DFT results

1. RbHg3F7 in C2/m: r2SCAN with spin–orbit coupling valence spin splitting 0.00 meV, valence spin splitting coefficient α 0.00 eV Å, conduction spin splitting 0.00 meV, conduction spin splitting coefficient α 0.00 eV Å
2. Ag₇Al₄Mg in P3̄m1, trigonal: r2SCAN shear modulus 29.4 GPa, Young's modulus 80.3 GPa, Poisson ratio 0.37, density 7.41 g/cm³, hydrostatic bulk modulus 100 GPa, universal anisotropy index 9.7
3. HfTe₅ in Cmcm, orthorhombic, Mn at infinite dilution: r2SCAN+rVV10 (remark: it replaces Hf; with a chemical potential of -3.02 eV for the replaced atom) heat of solution from its element -0.15 eV
4. O₅S₂Tb₂Ti₂ in I4/mmm, tetragonal, at 300 kelvin: r2SCAN cubic forces at classical thermal displacements percent of harmonic 15, four phonon percent of heat carrying phonons scattering 5, tunnelling percent of conductivity 7
5. GeO₂ glass, Mo-on-Ge substitution, mean value for the sites sampled: HSE06 (remark: this method missed its lab check; a learned potential made the glass) vertical level above valence band (charge 0 to +1) 2.29 eV, vertical level below conduction band (charge 0 to +1) 2.94 eV, vertical level above valence band (charge -1 to 0) 3.75 eV, vertical level below conduction band (charge -1 to 0) 1.47 eV
6. Pd₂W₃ in I4/mmm, tetragonal, biaxially strained by +2% in the (110) plane: TM calculated band gap 0.0 eV
7. O₄SnSr₂ in Cmce, orthorhombic, Sc-on-Sn substitution, Sc doping level: 16.7%: r2SCAN+D3(BJ)-ATM calculated widest gap near the Fermi level 3.844 eV, calculated gap between filled and empty levels 0.000 eV; vs measured: undoped O4SnSr2 (Cmce): optical gap = 4.6 eV (roughly, at an unstated temperature, by optical absorption)
8. Ba7SrTi8O24 in I4mm: r2SCAN (remark: signs depend on the cell's orientation) second-harmonic coefficient (d31) -10.9 pm/V, second-harmonic coefficient (d33) -9.02 pm/V
9. MgNiFeO(PO4)2 in Pnma: r2SCAN+U electron mass (along b) 1.9 m_e, electron mass (along a) 5.8 m_e
10. B₃Ba₄KO₉ in Ama2, orthorhombic: r2SCAN mean Bader charge (K) 0.86 e, mean Bader charge (Ba) 1.60 e, mean Bader charge (B) 2.38 e, mean Bader charge (O) -1.60 e
11. CuC10N3H9Cl2 in C2: r2SCAN+rVV10 calculated band gap 1.0 eV
12. YCuC in C2/m: r2SCAN plasma frequency 3.80 eV, rms Fermi velocity 4.62 ×10⁵ m/s, resistivity times mean free path 16.9 ×10⁻¹⁶ Ω m², lowest plasma frequency 3.19 eV, highest plasma frequency 4.28 eV, resistivity times mean free path along best axis 12.8 ×10⁻¹⁶ Ω m²
13. As₂P in Cm, monoclinic: r2SCAN and r2SCAN+rVV10 highest polar longitudinal frequency 384 cm-1
14. tilasite (AsCaFMgO₄), Mo-on-As substitution: DD-RSH-CAM transition level above valence band (+1/0) 5.71 eV, transition level below conduction band (+1/0) 3.12 eV
15. RuSbTe in P2₁, monoclinic: r2SCAN elastic constant (C44) 76.1 GPa, elastic constant (C55) 66.9 GPa, elastic constant (C66) 91.8 GPa, elastic constant (C15) 7.7 GPa, elastic constant (C25) -13.8 GPa, elastic constant (C35) -20.2 GPa
16. Ni₂PtZr₅ in I4/mcm, tetragonal: r2SCAN energy of formation -0.5 eV/atom
17. Mg2Pd3Zn2 in Cmmm: r2SCAN colour CIELAB (L*) 85, colour CIELAB (a*) 1, colour CIELAB (b*) 11, colour CIELAB (C*) 11
18. Ca2NiPtGa in Imm2: HSE06 lowest optical phonon at the zone centre (negative if imaginary) 103.2 cm⁻¹
19. Sr2CaP2 in Cmc21: r2SCAN+rVV10 and r2SCAN largest shear thickness coupling k2 1.7 %, largest clamped film e31f 0.20 C/m², largest harvesting figure 0.3 GPa
20. CsNO₂ in C2, monoclinic: GAM lowest optical phonon at the zone centre (negative if imaginary) 59.49 cm⁻¹, mean electronic relative permittivity 2.167, long-wavelength refractive index (mean over directions) 1.472
21. LiO₅TeV in P2₁2₁2₁, orthorhombic, missing vanadium atom: HSE06 transition level above valence band (0/-1) 1.64 eV, transition level below conduction band (0/-1) 2.38 eV, transition level above valence band (-1/-3) 2.29 eV, transition level below conduction band (-1/-3) 1.73 eV, transition level above valence band (-3/-5) 3.13 eV, transition level below conduction band (-3/-5) 0.89 eV
22. AlO₆SbSn in P3̄1c, trigonal, Ga-on-Sn substitution: r2SCAN with HSE06 band edges (remark: further charges may be stable) unpaired electrons (charge 0) 1, unpaired electrons (charge -1) 0.00
23. AsSc₄Te₃ in Cmmm, orthorhombic: r2SCAN elastic constant (C44) 29.6 GPa, elastic constant (C55) 68.5 GPa, elastic constant (C66) 31.1 GPa
24. MnCr2Se4 in C2/m, (110) surface, ending in Se over Cr, from the bulk band edges: HSE06 surface electron affinity 4.6 eV
25. Ba₂Bi₂O₂Se₃ in C2/m, monoclinic, Sn-on-Bi substitution, site fraction 1/6: PBEsol calculated widest gap near the Fermi level 0.802 eV, calculated gap between filled and empty levels 0.000 eV
26. CuSi2P3 in Cc: r2SCAN nearest neighbours (Si–P) 2.21 Å, nearest neighbours (Cu–P) 2.25 Å
27. BaBi2Ga2O7 in C2, at 300 K: r2SCAN lattice thermal conductivity within one 100 nm grain (a) 1.4 W/(m K), lattice thermal conductivity within one 100 nm grain (b) 1.1 W/(m K), lattice thermal conductivity within one 100 nm grain (c) 1.0 W/(m K)
28. IrSTe₂Y₄ in P2/m, monoclinic: r2SCAN+rVV10 colour CIELAB (L*) 62, colour CIELAB (a*) -4, colour CIELAB (b*) -6, colour CIELAB (C*) 7
29. IrScYZn in F4̄3m, cubic: r2SCAN mean Bader basin volume (Y) 14.4 Å³, mean Bader basin volume (Sc) 11.4 Å³, mean Bader basin volume (Ir) 30.9 Å³, mean Bader basin volume (Zn) 20.1 Å³
30. pyrite FeS₂, at a pressure of 10 GPa: PBEsol+U volume 12 Å³/atom; vs measured: FeS2 (Pa-3) at ambient pressure: volume = 13.24 Å³/atom (diffraction)
31. Cs4BeAs2 in R-3m: PBEsol (remark: doubtful) mean electronic relative permittivity 5.252, long-wavelength refractive index (mean over directions) 2.292
32. MgNi₆Sc₅ in Immm, orthorhombic: r2SCAN resistivity times mean free path along worst axis 12.0 ×10⁻¹⁶ Ω m²